DFT results

compound  space group  system  observed  functional  remark  result
Bi14Mo5O36  C2  K_i defect  -  r2SCAN, against HSE06's band edges  -  donor level below the CBM 0.83 eV; depth of the defect's deepest level from the nearer band edge 0.83 eV
Sr4NiFe3O12  Im-3m  -  -  r2SCAN+U  -  logarithmic volume derivative of the magnetic moment 0.59; B 150 GPa
C11H15ClN2O3S  P-1  -  -  r2SCAN+rVV10  -  E_hull 202 meV per atom; E_coh 4.61 eV/atom; calculated density 1.56 g/cm3
HfWS2Se2  C2/m  -  -  vdW-DF-cx  -  calculated bandgap 0.0 eV
Y2Zn5Ga3  P-4m2  -  -  r2SCAN meta-GGA  -  Im ε_inter at ħω = 3 eV 17; Im ε_inter at ħω = 5 eV 7.9
C6H12Cl2GeSe2  Cmc21  -  -  r2SCAN+rVV10  -  me*[001] 0.63 mₑ; electron effective mass along a 2.7 mₑ; b-axis electron effective mass 5.1 mₑ
Pd4Au3Sn  I4/mmm  -  -  r2SCAN meta-GGA  -  density of states at the Fermi level with spin-orbit coupling 0.37 per eV per atom
zinc-blende BeO  -  -  BeO (P63mc): bulk modulus = 224.4 GPa  r2SCAN meta-GGA  -  K0 225 GPa
CeFe2Br8  C2/m  -  -  HSE06 hybrid DFT  -  magnitude of the largest Fe magnetic moment within atomic spheres 3.69 μ_B; magnitude of the largest Ce magnetic moment within atomic spheres 0.79 μ_B; magnitude of the largest Br magnetic moment within atomic spheres 0.11 μ_B
IrRh2Co4  C2/m  Ag_Rh defect, 1 in 10  -  r2SCAN meta-GGA  doubtful: it includes the strain energy of another functional's geometry  substitution energy E_sub 1.1 eV
LaAu4Al8Si  P4mm  -  -  r2SCAN meta-GGA  -  unscreened intraband plasma energy 4.26 eV; minimum unscreened ħω_p over polarizations 2.44 eV; lowest plasmon frequency 14.81 eV; opaque-surface solar absorptance α_sol 41 %; T_lum (film thickness 10 nm) 31 %; hyperbolic window width 0.00 eV
Rb2LiUCl6  Fm-3m  -  -  r2SCAN+U  -  average electron effective mass 4.30 mₑ
Cm3Re2O10  C2/m  -  -  r2SCAN meta-GGA  -  calculated minimum direct band gap 0.61 eV
CaYZnAl  F-43m  -  -  r2SCAN meta-GGA  -  reflectivity (450 nm) 60 %; reflectivity (550 nm) 54 %; reflectivity (633 nm) 50 %; reflectivity (650 nm) 49 %
CsSCN  Pnma  -  -  r2SCANh  -  calculated bandgap 5.5 eV
HfSnSi2O8  Cmmm  V_O^× defect (next to 2 Si), 24-atom cell  -  HSE06 hybrid DFT  -  maximum host-atom displacement 0.102 Å